According to r²SCAN, trigonal CaMg₂N₂ (calcium magnesium nitride) [P3̄m1, No. 164] has a volume of 13.1 Å³ per atom. At the r²SCAN level, monoclinic YNbO₄ (yttrium niobate) [P2/c, No. 13] shows a volume of 12.2 Å³ per atom. Experimentally, YNbO4 (C2/c) has a volume of 12.22 Å³/atom (diffraction).